Computed values

Formula & Space group & Case & measured & Theory & Remark & Result \\
\hline
ScBe₅ & No. 191 & - & - & DFT (r2SCAN) & - & computed energy gap 0.00 eV \\
AgBiOSe & No. 29 & - & AgBiOSe (P4/nmm): band gap = 0.95 eV (powder, diffuse reflectance) & hybrid DFT (HSE06) & - & computed smallest direct band-gap energy Eg,dir 1.71 eV; computed band-gap energy (incl. SOC) 1.13 eV; computed min. direct gap (incl. SOC) 1.37 eV \\
TbPdIn & No. 189 & - & - & Meep, on r2SCAN & - & photomask dense-line image contrast 94.2 %; mask ΔBF between two pitches 11.6 nm \\
CeCo₂As₂ & No. 139 & - & - & DFT (r2SCAN) & - & volume-normalised absorption cross-section of a small spherical particle in water over 400–700 nm 18 μm²/μm³; volume-normalised absorption cross-section of a small spherical particle in water over 700–1350 nm 4.9 μm²/μm³ \\
Cs2PdI6 & Fm-3m & holes & - & r2SCAN + SOC & The undoped crystal's own electrons and holes change the coefficient by 10 μV/K or more up to 10²⁰ per cm³ at 300 K, up to 10²⁰ at 600 K and up to 10²¹ at 900 K, and the second set's often at heavier doping and lower temperature too. Those values, of which some even have their sign reversed, hang on the gap, and on giving electrons and holes the same relaxation time. r2SCAN usually makes a gap too narrow. HSE06 gives these bands a gap of 0.40 eV & max. power factor/τ (Seebeck magnitude ≥ 100 μV/K, T = 300 K) 16 ×10¹⁰ W/(m K² s) \\
Pd₄AgAl & No. 123 & - & - & DFT (r2SCAN) & - & mean imaginary part of the interband dielectric function from 800 to 2500 nm 25 \\
rhombohedral InGaZnO₄(112̄0)/orthorhombic FeAs₂(010) heterojunction & - & - & - & r2SCAN+rVV10 with HSE06 band edges & - & Ev(InGaZnO₄) - Ev(FeAs₂) -1.68 eV; Ec(InGaZnO₄) - Ec(FeAs₂) -0.01 eV \\
CaMg₇Si₈O₂₄ & No. 1 & - & - & DFT (r2SCAN) & - & electron density-of-states effective mass 0.45 m₀; conduction band effective density of states Nc at 300 K 7.6e+18 cm^-3; energy separation to the next conduction band 1.68 eV; hole mass 9.9 m₀; density-of-states mass md* for holes 7.5 m₀; NV (300 K) 5.1e+20 cm^-3 \\
Ti2Ta5Nb & I4/mmm & - & - & DFT (PBEsol) & - & compression modulus 180 GPa \\
Co3CuMg2 & P3m1 & at 4.5 GPa & - & DFT (r2SCAN) & - & magnetic moment 0.82 μ_B/atom \\
VCrPt2 & Cmmm & - & - & DFT (r2SCAN) & - & chromium electric field gradient (Vzz) 0.71 ×10²¹ V/m² \\
RbPbMn₂I₈ & No. 147 & - & - & r2SCAN+U+rVV10 & - & magnetic moment 0.75 μ_B/atom \\
TiTaO4 & P-421m & - & - & r2SCAN+U & - & compression modulus 226 GPa \\
non-crystalline Ti₀.₃₆Ta₀.₂₆Y₀.₂Zr₀.₁₈O₂.₀₃ & - & - & - & r2SCAN+rVV10 & a learned potential made the glass & isochoric specific heat capacity from harmonic phonons at 500 K 0.511 J/(g K); isochoric specific heat capacity from harmonic phonons at 600 K 0.530 J/(g K) \\
Cu₃Zn₂Al₈ & No. 65 & - & - & DFT (r2SCAN) & - & Cu 3d projected DOS at the Fermi level (states/eV per Cu atom) 0.080; Zn 3d projected DOS at the Fermi level (states/eV per Zn atom) 0.016; Al 3p projected DOS at the Fermi level (states/eV per Al atom) 0.21 \\
Ag₂Au & No. 63 & - & - & DFT (r2SCAN) & - & avg. Bader vol. (Ag) 16.3 Å^3; avg. Bader vol. (Au) 19.5 Å^3 \\
NaGa3N3H & P3m1 & temperature: 300 & - & Boltzmann equation in r2SCAN & - & average lattice thermal conductivity at 300 K from the Boltzmann transport equation with r2SCAN 34.09 W m⁻¹ K⁻¹; lattice thermal conductivity along the least conductive direction at 300 K (r2SCAN) 7.47 W m⁻¹ K⁻¹; κL,max/κL,min (r2SCAN, 300 K) 6.3; mean fractional phonon linewidth ⟨Γ/ω⟩ at T = 300 K from r²SCAN 0.6 %; fraction of the phonon thermal conductivity carried by interband tunneling at 300 K (r2SCAN BTE) 0.25 % \\
Be₅SiB₂C & No. 119 & - & - & DFT (r2SCAN) & - & mass per unit volume 2.47 g/cm^3; decomposition energy (negative if stable) 57 meV/atom; E_coh 4.93 eV per atom \\
amorphous ZrSiO4 & - & Cl on O's site & - & hybrid DFT (HSE06) & this method failed its lab check; a learned potential made the glass & site-to-site spread (1σ) of the (+1/0) transition level above the valence band maximum 0.23 eV; site-to-site spread (1σ) of the (0/-1) transition level above the valence band maximum 0.65 eV \\
Zr₃Ta₃Ir₂ & No. 25 & - & - & DFT (LDA) & doubtful: it includes the strain energy of another functional's geometry & E_f -0.43 eV per atom \\
Ag4TiTe4 & I-42m & Bi substituting for Ti, 1 in 4 & - & hybrid DFT (HSE06) & doubtful: it includes the strain energy of another functional's geometry & substitution energy E_sub 3.44 eV \\
(010) Dy₃InS₆ surface & No. 58 & terminated by Dy over S and S & - & DFT (r2SCAN) & 4f levels left out & filled surface-state level above Ev 0.70 eV; half the trace of the surface stress tensor (tensile positive) 0.4 N/m \\
K₂ZnCr₄O₁₄·2H₂O & No. 2 & - & - & DFT (r2SCAN) & - & vibrational frequency with the highest IR intensity 750 cm-1; band strength A of the most intense IR absorption 3895 km/mol; total infrared absorption intensity 16553 km/mol; ωLO,max 3554 cm-1 \\
LaCu₅Al₇ & No. 44 & - & - & DFT (r2SCAN) & - & worst-axis ρ0λ 21.6 ×10⁻¹⁶ Ω m² \\
MgNi₄O₈ & No. 166 & - & - & r2SCAN+U & - & highest lattice vibrational frequency 680 cm-1; frequency of the uppermost LO branch as q → 0 674 cm-1; first moment of the normalized phonon density of states 445 cm-1; Debye temperature from the mean phonon frequency 854 K; widest phononic band gap 0 cm-1; E_ZPE 82.8 meV/atom \\
CsCrMoF₆ & No. 15 & - & - & r2SCAN+U & - & Cs 5p electron count per atom (filled states) 6.0; band center ε_5p − E_VBM of occupied Cs states -8.36 eV; Cr 3d electron count per atom (filled states) 4.3; band center ε_3d − E_VBM of occupied Cr states -1.63 eV; Mo 4d electron count per atom (filled states) 3.8; band center ε_4d − E_VBM of occupied Mo states -4.03 eV \\
In₂Te₃ & No. 109 & - & - & r2SCAN+rVV10 shifted to the HSE06 gap & - & ordinary index no at 589 nm (E ⊥ c) 3.12; refractive index at 589 nm for light polarized along c 2.95 \\
non-crystalline Ta₀.₈₄Si₀.₁₆O₂.₄₂ & - & - & - & r2SCAN+rVV10 & a learned potential made the glass & mass density ρm 6.430 g/cm^3; tensile modulus 79.120 GPa; average cation CN 5.198; average nearest-neighbor bond length 1.900 Å; ΔEf -3.004 eV per atom \\
Li₄GaF₇ & No. 216 & - & - & DFT (r2SCAN) & - & E_f -3.07 eV per atom \\
C₁₅H₁₅BF₄N₂ & No. 4 & - & - & r2SCAN+rVV10 & - & E_f -0.48 eV per atom \\
Sr₂SnSe₃ & No. 15 & - & - & r2SCAN+rVV10 & - & compression modulus 44 GPa \\
cubic Mg₂Ge(110)/monoclinic SrBi₂O₄(100) heterojunction, fit 2 & - & - & - & r2SCAN+rVV10 with HSE06 band edges & - & Ev(Mg₂Ge) - Ev(SrBi₂O₄) 2.94 eV; Ec(Mg₂Ge) - Ec(SrBi₂O₄) -0.168 eV \\